Q: What does r2SCAN give for MnCo<sub>2</sub>As in Cmcm, no. 63?
A: The density is 8.04 g/cm³, the formation energy ΔE<sub>cp</sub> relative to the most competing phases is 154 meV/atom, the atomization energy per atom is 3.98 eV per atom and the DOS at E<sub>F</sub> is 0.35 per eV per atom.

Task: estimate the MACE-MPA-0+D3(BJ) (machine-learned potential) result for a sheet of rhombohedral antimony(III) selenide (1-layer-thick film).
Answer: energy of cleavage 0.36 J/m2

Q: What does r2SCAN+D3(BJ) give for a sheet of ordered W<sub>0.5</sub>Mo<sub>0.5</sub>S<sub>2</sub> in Cm, no. 8 (1-layer-thick film)?
A: The energy of cleavage is 0.45 J/m2.

Q: What does r2SCAN give for Rb<sub>4</sub>WO<sub>5</sub> in C2, no. 5?
A: The formation energy is -2.06 eV per atom.

Q: What does r2SCAN+rVV10 give for RbNaTe in P-62m, no. 189?
A: The atomic volume is 35.9 Å3/atom.

Q: What does HSEsol give for ordered K<sub>2</sub>SbBr<sub>1.5</sub>Cl<sub>4.5</sub> in P-1, no. 2?
A: The theoretical lowest direct bandgap is 0.87 eV, the bandgap calculated with spin–orbit coupling (SOC) is 0.77 eV, the density is 2.82 g/cm³ and the formation energy ΔE<sub>cp</sub> relative to the most competing phases is 12 meV/atom.

Q: What does r2SCAN give for LiTe in P4<sub>2</sub>/mcm, no. 132?
A: The net spin moment is 0.00 μ_B/atom.

Task: estimate the r2SCAN result for the (041) surface of ZrBi in Cmcm.
Answer: surface energy per unit area 0.84 J/m2

Task: estimate the AM05 result for the (100) surface plane of LaMnSi in P4/nmm, no. 129 (8.0 Å slab).
Answer: electron work function 2.47 eV
As measured, LaMnSi (P4/nmm) has a work function of 3.2 eV.

Task: estimate the GW (G0W0@PBE) result for ordered In<sub>0.5</sub>Ga<sub>0.5</sub>P in P3m1, no. 156 (uniaxial [0001] strain of +3.6%, laterally clamped).
Answer: theoretical VBM–CBM gap 1.09 eV
Experiment gives unstrained In0.5Ga0.5P (alloy, F-43m) a band gap of 1.9 eV (295 K).

Q: What does PBEsol give for 4H-zinc(II) sulfide (initial space group P63mc)?
A: The softest optical mode frequency at q = 0 (negative if unstable) is 56.81 cm⁻¹.

Q: What does PBEsol give for KMg<sub>2</sub>Cd<sub>2</sub>As<sub>3</sub> in P-4m2, no. 115?
A: The ion-clamped dielectric constant is 10.77, the lowest optical phonon frequency ω<sub>opt</sub>(Γ) is 50 cm⁻¹, the highest Γ-point phonon frequency including LO–TO splitting is 277 cm⁻¹ and the K vibrational wavenumber (in phase with its own images) is 69 cm⁻¹.

Task: estimate the r2SCAN result for PbMn<sub>2</sub>GeO<sub>6</sub> in P4mm, no. 99.
Answer: maximum spin magnetic moment on a single atom 2.786 Bohr magnetons

Q: What does PET-OMat-S (machine-learned potential) give for Sc<sub>3</sub>YN in Pm-3m, no. 221?
A: The softest optical mode frequency at q = 0 (negative if unstable) is 155.2 cm⁻¹.

Task: estimate the r2SCAN result for palladium cobaltate in P6<sub>3</sub>/mmc, no. 194.
Answer: atomic volume 10.2 Å3/atom

Task: estimate the PBEsol result for NbAlC in P4/nmm, no. 129.
Answer: atomic volume 13.0 Å3/atom

Q: What does r2SCAN give for rhombohedral Ba<sub>2</sub>BiSbO<sub>6</sub>?
A: The density is 7.41 g/cm³, the formation energy ΔE<sub>cp</sub> relative to the most competing phases is -42 meV/atom and the atomization energy per atom is 4.83 eV per atom.

Q: What does PBEsol give for Mg<sub>8</sub>PbSi<sub>3</sub> in Pm-3m, no. 221?
A: The formation energy is -0.12 eV per atom.

Q: What does r2SCAN give for dhcp Nd in P63/mmc?
A: The density is 6.73 g/cm³ and the formation energy ΔE<sub>cp</sub> relative to the most competing phases is 0 meV/atom.
Experiment gives Nd (P63/mmc) a density of 7.008 g/cm³ (dhcp, 297 K).

Q: What does PBEsol give for aluminium phosphide in Imm2, no. 44 ((110) biaxial strain, ε<sub>∥</sub> = -1%)?
A: The theoretical maximum bandgap in the neighbourhood of the Fermi energy is 1.327 eV and the theoretical energy of the lowest unoccupied state relative to the highest occupied state is 1.327 eV.
Experimentally, unstrained AlP (phase not stated) has a band gap of 2.45 eV (approximate).

Task: estimate the r2SCAN+U result for Ca<sub>2</sub>LaFe<sub>3</sub>O<sub>8</sub> in Pmc2<sub>1</sub>, no. 26.
Answer: maximum on-site magnetic moment 3.87 Bohr magnetons, saturation magnetization 0.00 T and E(lowest non-FM order) − E(FM) -240 meV per magnetic atom

Q: What does revPBE give for rock-salt NaCl in Fm-3m?
A: The direction-averaged hole mass m<sub>h</sub> (harmonic mean) is 1.341 m_0.

Q: What does r2SCAN+rVV10 give for CsBaBi in F-43m, no. 216?
A: The density is 4.92 g/cm³ and the atomization energy per atom is 2.62 eV per atom.

Q: What does r2SCAN+rVV10 give for titanium oxydibromide in C2/m, no. 12?
A: The formation energy is -2.10 eV per atom.

Q: What does HSE06 give for a sheet of indium monotelluride (bilayer, 180° twist, Te on top of In)?
A: The theoretical VBM–CBM gap is 1.55 eV.

Q: What does r2SCAN give for delta3-molybdenum mononitride?
A: The formation energy is -0.51 eV per atom.
Experimentally, MoN (phase not stated) has a formation enthalpy of -17 kcal/mol.

Task: estimate the r2SCAN result for LiCu<sub>2</sub>F<sub>6</sub> in C2, no. 5.
Answer: density 4.53 g/cm³, formation energy ΔE<sub>cp</sub> relative to the most competing phases 14 meV/atom and atomization energy per atom 3.71 eV per atom

Task: estimate the r2SCAN result for Hg<sub>5</sub>Ga<sub>2</sub>Ge<sub>2</sub>Se<sub>11</sub> in P1, no. 1.
Answer: density 6.40 g/cm³, formation energy ΔE<sub>cp</sub> relative to the most competing phases 41 meV/atom and atomization energy per atom 2.53 eV per atom

Task: estimate the PBE+D3(BJ) result for a sheet of VNbS<sub>4</sub> in Pm, no. 6 (layer count 2).
Answer: electron work function 5.97 eV

Task: estimate the r2SCAN+rVV10 result for Cu<sub>2</sub>Mn<sub>3</sub>O<sub>8</sub> in C2/m, no. 12.
Answer: density 5.43 g/cm³, formation energy ΔE<sub>cp</sub> relative to the most competing phases 17 meV/atom and atomization energy per atom 4.85 eV per atom
Experiment gives it a density of 5.23 g/cm³ (monoclinic, single crystal, directly measured density, not X-ray).

Task: estimate the r2SCAN result for WCrB<sub>2</sub> in Amm2, no. 38.
Answer: maximum on-site magnetic moment 1.53 Bohr magnetons, saturation magnetization 0.00 T, abs((N_↑ − N_↓)/(N_↑ + N_↓)) at E<sub>F</sub> 0.0 % and E(lowest non-FM order) − E(FM) -65 meV per magnetic atom

Task: estimate the r2SCAN+rVV10 result for rubidium carbonate in P2<sub>1</sub>/c, no. 14.
Answer: atomic volume 17.2 Å3/atom
As measured, it has a volume of 17.97 Å³/atom (diffraction).